With HSE, we obtain for the C–vacancy complex (C(N)–V(B)) in c-BN (remark: C_N–v_B(-3) may not be converged; C_N–v_B can rearrange into a lower defect; v_B(-3) may not be converged) a binding energy (positive if they attract) (Fermi level at the conduction band's bottom) of -3.13 eV.
With r²SCAN, we obtain for Ni6Zn2N (space group Fm-3m) a calculated band gap of 0.0 eV.
With r2SCAN+rVV10 with HSE06 band edges, we obtain for P6_3/mmc K3As (0001) covered by F-43m ZnSe (110) a valence offset (film less substrate) of -2.10 eV and a conduction offset (film less substrate) of -0.48 eV.
In the lab, Au1 Rb1 Se1 (Cmcm) shows a volume of 31.76 Å³/atom (diffraction). With r2SCAN+rVV10, we obtain for orthorhombic Au1 Rb1 Se1 (space group Pmma, no. 51) a volume of 31 Å³ per atom.